First-principles data

Q: What does r2SCAN meta-GGA give for a statistically disordered mixed crystal of ZnSnxSi1−xP2 (x = 0.625) (I-42d)?
A: The average nearest-neighbor distance d(Sn–P) is 2.50 angstrom and the average nearest-neighbor distance d(Si–P) is 2.29 angstrom.

Q: What does r2SCAN+rVV10 give for C6H8CoO4 (P2/c)?
A: The ΔE_hull is 112 meV atom⁻¹, the energy of cohesion is 4.84 eV atom⁻¹ and the ρ is 1.96 g/cm^3.

Measurements on Ce2O2Te (I4/mmm) find an optical gap of 2.1 eV (roughly, at an unstated temperature, from a diffuse-reflectance Tauc plot, on a powder).
Task: estimate the HSE06 hybrid DFT result for Ce2O2Te (I4/mmm).
Answer: calculated VBM–CBM gap 2.46 eV

Task: estimate the r2SCAN+rVV10 result for Na4Ca2N (P-3m1).
Answer: E_form -0.39 eV atom⁻¹

Task: estimate the r2SCAN meta-GGA result for Er3BeCrS7 (P63) (remark: 4f levels left out).
Answer: ΔE_hull 55 meV atom⁻¹, ρ 5.59 g/cm^3 and net non-4f magnetic moment 0.00 μB per formula unit

Task: estimate the r2SCAN with HSE06 band edges result for an O vacancy in ZrOS (P213) (remark: further charges may be stable).
Answer: no-phonon line energy for electron trapping by the defect in charge state +2 1.84 eV, relaxation energy E_rel (electron capture, initial charge +2) 0.53 eV, mean phonon energy ħω for electron capture at q = +2 26 meV, lower bound on the HR factor for electron capture at charge +2 20.7, classical barrier for nonradiative electron capture in the +2 charge state 0.81 eV and PL peak position for radiative electron capture by the +2 charge state 1.31 eV

Task: estimate the r2SCAN + spin-orbit coupling result for Li2CaSnF8 (I-4).
Answer: spin-splitting energy ΔE (VB) 2 meV and conduction-band spin splitting Δc 0.00 meV

Task: estimate the r2SCAN+U result for a random alloy of Ni0.125Cu0.875WO4 (P2/c) (remark: The cell didn't keep the structure that is given, since it was strained by 6%, so its values are those of a distorted form).
Answer: mean bond length dav(Ni–O) 2.09 angstrom and mean bond length dav(Cu–O) 2.10 angstrom

Task: estimate the r2SCAN+rVV10 result for the tetragonal TiSb2 (101)/hexagonal SrAgP (10-10) interface.
Answer: shortest interatomic distance across the interface 2.39 angstrom and interfacial dipole shift 0.68 eV

Task: estimate the r2SCAN meta-GGA result for La3Pd2Si3 (Cmcm).
Answer: Si 3p orbital occupancy per atom 3.0 and normalized first moment of the occupied Si 3p projected density of states about EF -2.20 eV

Task: estimate the HSE06 hybrid DFT result for the complex formed by a F dopant on an O site and a Sc dopant on a Zr site in monoclinic ZrO2 (P21/c) (remark: shallow levels aren't counted).
Answer: max. stable charge state 1 e and lowest stable net charge 0 e

Task: estimate the r2SCAN+rVV10 and r2SCAN result for HgZn3Te4 (Pmn21).
Answer: largest longitudinal component of the piezoelectric stress tensor in any direction 0.06 C m⁻², maximum longitudinal piezoelectric strain coefficient 1.1 pC/N, maximum shear piezoelectric coefficient d 2.3 pC/N, magnitude of dh 1.0 pC/N, highest longitudinal piezoelectric coefficient g 10.2 mV m/N and maximum k_t² 0.0 %